Computed values

crystal; space group; case; experiment; method; remark; result
triclinic NaPrSe2O8; P-1, no. 2; oxygen self-interstitial (O(i)), atomic chemical potentials pinned by the products of host decomposition; -; r2SCAN with HSE06 band edges; -; defect formation energy E^f for a mid-gap Fermi level 2.51 eV
rock-salt BiTm; -; -; -; DFT-r2SCAN; -; "plasma energy ħω_p 2.2 eV; rms electron speed at EF 0.71 ×10⁶ m/s; electron–phonon coupling-weighted log-average phonon energy ħω_log 11 meV; Allen–Dynes root-mean-square phonon frequency ω2 13 meV; EPC constant λ × second moment of the phonon energy ⟨ω²⟩ 17 meV²; phonon energy at which the cumulative electron-phonon coupling λ(ω) reaches half its total 14 meV"
BaAu2AlGa; Pmm2; 1 + 1 superlattice; -; WC; -; V/N 22.2 Å3/atom
Ag5BiSe4; Immm; holes; -; HSE06 + spin-orbit coupling; -; "Seebeck coefficient at 900 K and a carrier concentration of 1e+18 cm⁻³ 37 μV K⁻¹; Seebeck coefficient at 900 K and a carrier concentration of 1e+19 cm⁻³ 154 μV K⁻¹; Seebeck coefficient at 900 K and a carrier concentration of 1e+20 cm⁻³ 258 μV K⁻¹; Seebeck coefficient at 900 K and a carrier concentration of 1e+21 cm⁻³ 80 μV K⁻¹"
cubic GaRhNiMn; F-43m, no. 216; -; -; DFT-r2SCAN; metallic, and in good metals electrons carry most of the heat; "K/μ 2.36; longitudinal sound velocity vL 5.59 km s⁻¹; transverse speed of sound 2.91 km s⁻¹; mean sound velocity vm 3.25 km s⁻¹; Debye temperature θD 412 K; amorphous limit of the lattice thermal conductivity 1.1 W m⁻¹ K⁻¹"
rhombohedral ordered Cd0.8Zn0.2S; R3m, no. 160; -; -; DFT-r2SCAN; -; heat of formation -0.82 eV per atom
tetragonal WLaN2; P4/mmm, no. 123; -; -; DFT-HSE06; -; heat of formation -1.03 eV per atom
amorphous Si95Na5 oxide; -; -; -; DFT-r2SCAN; a learned potential made the glass; ε(0) 4.262
amorphous Mo52Ta26Si22; -; -; -; DFT-r2SCAN; "a learned potential made the glass; not converged"; Seebeck coefficient S at 300 K 0.4 μV K⁻¹
monoclinic Ba3P3N7; P2/c, no. 13; -; -; DFT-r2SCAN; -; "Fröhlich coupling constant α for holes 3.78; polaronic binding energy of a hole 210 meV; average ħω_LO 54 meV"
monoclinic MgSrF4; P21, no. 4; based on the r2SCAN crystal structure; -; r2SCAN0; -; theoretical bandgap energy 10.34 eV
orthorhombic ClO2NbF6; Pmmn, no. 59; -; -; r2SCAN+rVV10 shifted to the HSE06 gap; -; "refractive index na at 589 nm 1.72; n (E ∥ b, λ = 589 nm) 1.79; index of refraction for c-polarized light (589 nm) 1.62"
Rb2Li14Hf3O14; Immm; -; -; DFT-r2SCAN; -; "conduction-band density-of-states effective mass 0.80 mₑ; Nc at 300 K 1.8e+19 per cm³; splitting between the lowest and second-lowest conduction bands 0.27 eV; hole effective mass mh* 3.0 mₑ; hole DOS effective mass 4.9 mₑ; effective DOS Nv (T = 300 K) 2.7e+20 per cm³"
monoclinic SbAsF8; P21/m, no. 11; -; -; r2SCAN + spin-orbit coupling; -; r2SCAN+SOC band gap 4.51 eV
cubic NbMgBa2O6; Fm-3m, no. 225; -; -; DFT-r2SCAN; -; "local magnetic moment on Nb -0.04 μ_B; local magnetic moment on O 0.17 μ_B"
tetragonal MoCrO6; P4/mmm, no. 123; -; -; DFT-r2SCAN; -; mean density of states in a window of roughly ±0.2 eV centred on EF 0.453 states/eV per atom
monoclinic Cd5OS4; P21, no. 4; -; -; r2SCAN+rVV10; -; bulk modulus B 70 GPa
Cd2ZnTe2Se; Cmc21; Cd vacancy; -; r2SCAN+rVV10 with HSE06 band edges; further charges may be stable; PL FWHM (300 K, electron capture, initial charge -1) 0.31 eV
triclinic InPSe2S2; P1, no. 1; -; -; r2SCAN+rVV10; -; net magnetization 0.00 μB per atom
hexagonal VNbB4; P6/mmm, no. 191; -; -; DFT-r2SCAN; -; "Nb-4d N(EF) per eV per Nb atom 0.57; V-3d N(EF) per eV per V atom 1.24; B-2p N(EF) per eV per B atom 0.086"
tetragonal GaAl2CuLa; I4mm, no. 107; -1.5% (001) biaxial strain; -; r2SCAN+SOC; -; V/N 19.0 Å3/atom
trigonal Sn3AlIn2Au4; P3m1, no. 156; -; -; DFT-r2SCAN; -; "⟨q_Bader⟩(Au) -1.14 e; ⟨q_Bader⟩(In) 0.66 e; ⟨q_Bader⟩(Al) 1.55 e; ⟨q_Bader⟩(Sn) 0.57 e"
orthorhombic TaYON2; Pnma, no. 62; -; TaYON2 (alloy, Pnma): band gap = 2.1 eV (diffuse reflectance); DFT-HSE06; -; "theoretical Eg (direct) 2.10 eV; theoretical band gap including spin-orbit coupling 1.96 eV; theoretical lowest direct energy gap with spin–orbit effects 1.96 eV"
tetragonal Zn2Ni9Mn; P4/mmm, no. 123; -; -; DFT-r2SCAN; -; "Ni–Ni nearest-neighbor distance 2.49 Å; nearest-neighbour Ni–Zn distance 2.49 Å; nearest-neighbour Mn–Ni distance 2.50 Å"
rhombohedral CdGeN2; R-3m, no. 166; -; -; PET-OMat-S (machine-learned potential); without LO-TO splitting; ω_max(Γ) 872 1/cm
orthorhombic SnZr3; Cmcm, no. 63; -; SnZr3 (Pm-3n): volume = 22.31 Å³/atom (diffraction); DFT-r2SCAN; -; V/N 22.4 Å3/atom
Bi3Sb2Se; P-3m1; -; -; WC; doubtful: it includes the strain energy of another functional's geometry; heat of formation -0.06 eV per atom
hexagonal Co4ErB; P6/mmm, no. 191; -; -; DFT-r2SCAN; -; "imaginary part of the dielectric constant due to interband transitions at 0.5 eV 72; imaginary part of the dielectric constant due to interband transitions at 0.75 eV 57; imaginary part of the dielectric constant due to interband transitions at 1 eV 50; imaginary part of the dielectric constant due to interband transitions at 1.25 eV 37; imaginary part of the dielectric constant due to interband transitions at 1.5 eV 31; imaginary part of the dielectric constant due to interband transitions at 2 eV 22"
cubic perovskite SnCsCl3; -; -; -; r2SCAN + spin-orbit coupling; The undoped crystal's own electrons and holes change the coefficient by 10 μV/K or more up to 10¹⁸ per cm³ at 900 K, and the second set's often at heavier doping and lower temperature too. Those values hang on the gap, and on giving electrons and holes the same relaxation time. r2SCAN usually makes a gap too narrow. HSE06 gives these bands a gap of 0.81 eV; "intrinsic S at T = 300 K (DOS scattering model) 608 μV K⁻¹; intrinsic S at T = 600 K (DOS scattering model) 380 μV K⁻¹; intrinsic S at T = 900 K (DOS scattering model) 282 μV K⁻¹"
alpha-Al2O3; R-3c; Ca on Al's site next to Zn on Al's site; -; DFT-HSE06; the host may rearrange around Ca_Al–Zn_Al(+2); Eb ((Ca(Al)-Zn(Al))[2+] from Ca(Al)[1+] + Zn(Al)[1+], positive if bound) 0.71 eV
tetragonal Cu2Y2O2SeS; P4mm, no. 99; -; -; DFT-r2SCAN; -; "O quadrupolar coupling magnitude 0.681 MHz; highest NQR transition frequency for O 0.202 MHz; zz component of the Se electric-field-gradient tensor in its principal axis system 4.88 ×10²¹ V/m²; (Vxx − Vyy)/Vzz at the Se site 0.00; zz component of the S electric-field-gradient tensor in its principal axis system -1.94 ×10²¹ V/m²; (Vxx − Vyy)/Vzz at the S site 0.00"
K2LiAgTe2; Ibam; -; -; r2SCAN+rVV10; -; "nearest-neighbour Li–Te distance 2.85 Å; nearest-neighbour Ag–Te distance 2.92 Å; nearest-neighbour K–Ag distance 3.50 Å"